Calculated properties

| Formula | Symmetry | System | Theory | Remark | Result | measured |
|---|---|---|---|---|---|---|
| 3R-TaSe2 | - | - | r2SCAN+rVV10 | - | energy above hull 0.0 meV/atom; density 8.40 g/cm³; formation energy with spin-orbit coupling -0.941 eV/atom | density 8.6 g/cm³ (3R) |
| Y5GeTe5 | C2/m | - | r2SCAN+rVV10 | - | permittivity at 633 nm (ε1) 7.4; permittivity at 633 nm (ε2) 5.5 | - |
| NdMg4Ga2 | P42/mnm | - | r2SCAN | - | volume 22.1 Å³/atom | - |
| GaYCO | R-3m | - | HSE06 | - | lowest optical phonon at the zone centre (negative if imaginary) 93.96 cm⁻¹ | - |
| PtLiRbCl6 | P312 | - | r2SCAN+rVV10 | - | field gradient Vzz (Rb) -4.15 ×10²¹ V/m²; field gradient's asymmetry (Rb) 0.00; quadrupole coupling size (Rb) 13.4 MHz; highest NQR line (Rb) 6.70 MHz; field gradient Vzz (Li) 0.026 ×10²¹ V/m²; field gradient's asymmetry (Li) 0.00 | - |
| Nb3Ni2 | P63/mmc | +3.38% shear strain between [11-20] and [0001] | r2SCAN+rVV10 | - | density of states within about 0.2 eV of the Fermi level 1.108 states/eV per atom; energy relative to the unstrained cell 4.428 meV/atom; shear stress 2.522 GPa | - |
| V2Na5KO2S6 | P2_1 | - | HSE06 | - | volume 22.5 Å³/atom | - |
| AlNi2Hf2Sb | I-42d | (010) surface, film thickness 10.5 Å | HISS+SOC | - | surface electron affinity 3.96 eV | - |
| MgC2 | P42/mnm | +1.6% biaxial strain in the (001) plane | HSE06 | - | onset of strong absorption (10 per μm) 5.794 eV; reflectance at 589 nm 11.31 %; refractive index at 589 nm 2.014; extinction coefficient at 589 nm 0.000; refractive index at 193 nm 2.809; extinction coefficient at 193 nm 1.213 | - |
| Mg3Ag2Zn2Ga4 | P-3m1 | - | r2SCAN | - | interband ε2 (0.5 eV) 99; interband ε2 (0.75 eV) 58; interband ε2 (1 eV) 34; interband ε2 (1.25 eV) 29; interband ε2 (1.5 eV) 25; interband ε2 (2 eV) 27 | - |
| NiPbTl2F6 | Pmmn | - | r2SCAN+U | - | energy above hull 36 meV/atom; density 7.61 g/cm³; formation energy with spin-orbit coupling -2.134 eV/atom | - |
| ScYO3 | Ibca | Sc vacancy, Wyckoff 8b, (x, y, z) = (0.25, 0.25, 0.25) | r2SCAN with HSE06 band edges | further charges may be stable | unpaired electrons (charge +3) 2; unpaired electrons (charge +1) 0.00; unpaired electrons (charge -2) 1; unpaired electrons (charge -3) 0.00 | - |
| C4H5IN2O | P-1 | external pressure of 8 GPa | HSE06+BSE | - | binding energy of the lowest direct exciton 0.760 eV; energy of the lowest bright exciton 3.557 eV; refractive index at 589 nm with excitons 2.150 | - |
| cubic diamond (C) | - | +2.4% [111] uniaxial strain | MS0 | - | volume 5.7 Å³/atom | unstrained C (Fd-3m): volume 5.67 Å³/atom (293 K, diffraction) |
| LiNaB2N2H10 | P-1 | - | r2SCAN+rVV10 shifted to the HSE06 gap | - | refractive index at long wavelengths 1.56; electronic permittivity 2.44; refractive index at 589 nm 1.58; birefringence at long wavelengths 0.012; birefringence at 589 nm 0.014; Abbe number 52 | - |
| CdAg2GeTe4 | I-4 | - | r2SCAN+rVV10 | - | calculated band gap 0.36 eV | - |